Calculated properties

Nb5Cr (Cmmm) / DFT (r2SCAN) / shear modulus 50.4 GPa / Young's modulus 136 GPa / Poisson ratio 0.35 / density 8.29 g/cm³ / hydrostatic bulk modulus 151 GPa / universal anisotropy index 0.36
SrCaBi6 (P4/mmm) / r2SCAN+rVV10 / shear modulus 11.3 GPa / Young's modulus 31.4 GPa / Poisson ratio 0.39 / density 9.28 g/cm³ / hydrostatic bulk modulus 49.6 GPa / universal anisotropy index 2.4
Ca₂TaMoO₆ (P2₁/c, #14) / r2SCAN+U / shear modulus 89 GPa / Young's modulus 228 GPa
Na4Li8Sn3Sb (P63mc) / DFT (r2SCAN) / shear modulus 15 GPa / Young's modulus 38 GPa
YNiSb (F-43m, #216) / DFT (r2SCAN) / shear modulus 61 GPa / Young's modulus 152 GPa
Mg3Rh4Al (R-3m) / DFT (r2SCAN) / shear modulus 77.9 GPa / Young's modulus 199 GPa / Poisson ratio 0.28 / density 7.44 g/cm³ / hydrostatic bulk modulus 148 GPa / universal anisotropy index 0.05
Ga₅As₃Te₃ (Pmm2, #25) / r2SCAN+rVV10 / shear modulus 32.8 GPa / Young's modulus 81.3 GPa / Poisson ratio 0.24 / density 5.53 g/cm³ / hydrostatic bulk modulus 52.4 GPa / universal anisotropy index 0.67
Mn₃Fe₄V₆O₂₄ (P-1, #2) / r2SCAN+U+rVV10 / shear modulus 44 GPa / Young's modulus 115 GPa
BiMnSnO6 (Pc) / r2SCAN+U / shear modulus 70.5 GPa / Young's modulus 186 GPa / Poisson ratio 0.32 / density 7.30 g/cm³ / hydrostatic bulk modulus 159 GPa / universal anisotropy index 1.7
2H-AlP / DFT (r2SCAN) / shear modulus 50.1 GPa / Young's modulus 127 GPa / Poisson ratio 0.27 / density 2.34 g/cm³ / hydrostatic bulk modulus 90.3 GPa / universal anisotropy index 0.20; vs expt.: AlP (F-43m): bulk modulus 95 GPa; AlP (zincblende, F-43m): density 2.38 g/cm³
HfGeTe₄ (Cmc2₁, #36) / r2SCAN+rVV10 / shear modulus 20.8 GPa / Young's modulus 50.5 GPa / Poisson ratio 0.21 / density 7.11 g/cm³ / hydrostatic bulk modulus 25.9 GPa / universal anisotropy index 0.98; vs expt.: density 7.35 g/cm³ (orthorhombic, 113 K, X-ray density)
MgNi₆As₄ (P-6m2, #187) / DFT (r2SCAN) / shear modulus 38 GPa / Young's modulus 104 GPa
TiFeAl (I4mm, #107) / DFT (r2SCAN) / shear modulus 72 GPa / Young's modulus 182 GPa
Y₄PtS₃ (Cmmm, #65) / DFT (r2SCAN) / shear modulus 46.4 GPa / Young's modulus 118 GPa / Poisson ratio 0.27 / density 6.05 g/cm³ / hydrostatic bulk modulus 84.5 GPa / universal anisotropy index 0.67
Ir4CuAl5 (P4/mmm) / DFT (r2SCAN) / shear modulus 118 GPa / Young's modulus 302 GPa / Poisson ratio 0.27 / density 12.1 g/cm³ / hydrostatic bulk modulus 222 GPa / universal anisotropy index 0.25
Ti₂VN₄ (Fd-3m, #227) / DFT (r2SCAN) / shear modulus 122 GPa / Young's modulus 316 GPa
Rb6Cr7Te10 (Amm2) / DFT (r2SCAN) / shear modulus 7 GPa / Young's modulus 18 GPa
Sr3Ge2N2 (P21/m) / r2SCAN+rVV10 / shear modulus 34 GPa / Young's modulus 85 GPa
Ba₂NdMoO₆ (C2/m, #12) / r2SCAN+U / shear modulus 45.0 GPa / Young's modulus 121 GPa / Poisson ratio 0.35 / density 6.47 g/cm³ / hydrostatic bulk modulus 134 GPa / universal anisotropy index 1.6
SrCuSeF (P4/nmm, #129) / DFT (r2SCAN) / shear modulus 29 GPa / Young's modulus 75 GPa
HfPtGa (P-62c, #190) / DFT (r2SCAN) / shear modulus 87.7 GPa / Young's modulus 226 GPa / Poisson ratio 0.29 / density 14.3 g/cm³ / hydrostatic bulk modulus 179 GPa / universal anisotropy index 0.11
B20 FeSi / DFT (r2SCAN) / shear modulus 134 GPa / Young's modulus 328 GPa; vs expt.: shear modulus 116.5 GPa (ultrasonic interferometry with synchrotron X-rays), Young's modulus 310 GPa
SrMgCu₂ (P6₃/mmc, #194) / DFT (r2SCAN) / shear modulus 17.5 GPa / Young's modulus 46.2 GPa / Poisson ratio 0.32 / density 4.32 g/cm³ / hydrostatic bulk modulus 40.6 GPa / universal anisotropy index 0.55
MgNiRhGa (F-43m, #216) / DFT (r2SCAN) / shear modulus 41.6 GPa / Young's modulus 115 GPa / Poisson ratio 0.38 / density 8.00 g/cm³ / hydrostatic bulk modulus 156 GPa / universal anisotropy index 8.4